The electron affinity of boron is 0.28 eV.

The electron affinity of carbon is 1.26 eV.

What is the electron affinity of nitrogen? It is zero or negative, since the atom doesn't bind an extra electron.

Oxygen has an electron affinity of 1.46 eV.